Task: estimate the r²SCAN result for Ge impurity on the Ga site at the interface between TiN(111) and GaN(10$\bar{1}$0) (impurity sheet density 0.76×10¹⁴ cm⁻²) (remark: a nearly equal site gives another shift; an idealized interface; this method failed its lab check on Si and Ge).
Answer: shift of the electron barrier (doped less clean) -0.07 eV

Task: estimate the r2SCAN shifted to the HSE06 gap result for MgCuH3 in Ama2.
Answer: refractive index at long wavelengths 2.25, electronic permittivity 5.08, refractive index at 589 nm 2.39, birefringence at long wavelengths 0.171, birefringence at 589 nm 0.225 and onset of direct absorption at 1 per μm 3.52 eV

Q: What does PBE0 give for rock-salt rubidium bromide in Fm$\bar{3}$m?
A: The lattice constant a is 6.970 Å.
In the lab, it shows a = 6.854 Å (NaCl structure).

Task: estimate the r²SCAN result for monoclinic TaMgLaSrO$_{6}$ in Pc.
Answer: elastic constant (C46) 1.9 GPa

Task: estimate the r²SCAN result for a neutral Fe-on-Ag antisite (Fe$_{\mathrm{Ag}}$) in tetragonal Ag$_{2}$Pd$_{9}$Fe in P4/mmm (pure-element reservoirs, 24-atom supercell).
Answer: defect formation energy -0.3 eV

Q: What does r²SCAN give for Rb3CaAs2O6 in P-3m1?
A: The magnetisation is 0.050 T and the spin polarisation at Fermi level is -100 %.

Task: estimate the HSE06 result for YCd2 in P6/mmm.
Answer: volume 25 Å³ per atom
As measured, YCd2 (P-3m1) has a volume of 24.09 Å³/atom (diffraction).

Q: What does r2SCAN+rVV10 give for triclinic C$_{8}$H$_{10}$N$_{2}$OS in P$\bar{1}$?
A: The field gradient Vzz (O) is 16.9 ×10²¹ V/m², the field gradient's asymmetry (O) is 0.77, the quadrupole coupling size (O) is 10.5 MHz, the highest NQR line (O) is 2.88 MHz, the field gradient Vzz (S) is 21.9 ×10²¹ V/m² and the field gradient's asymmetry (S) is 0.32.

Task: estimate the r2SCAN+rVV10 with the gap of HSE06, with independent particles result for half-Heusler ScPtSb in F-43m.
Answer: film's extinction coefficient k at 248 nm 2.01 and film's refractive index n at 248 nm 2.30

Task: estimate the r2SCAN, with independent particles result for hexagonal In$_{3}$CoZr$_{5}$ in P6$_{3}$/mcm.
Answer: film's extinction coefficient k at 193 nm 2.23, film's refractive index n at 193 nm 1.92 and thickness for an optical density of 3 at 193 nm 48 nm

Q: What does PBEsol give for triclinic ordered NaSbTe$_{0.5}$Se$_{1.5}$ in P1?
A: The mean electron mass is 0.23 electron masses.

Q: What does r²SCAN give for tetragonal silver(II) fluoride(101) in I4/mcm (8.6-Å-thick slab)?
A: The calculated band gap is 0.0 eV.
In experiments on bulk AgF2 (alpha-AgF2, Pbca), the band gap is 2.2 eV (ceramic, spectroscopic ellipsometry).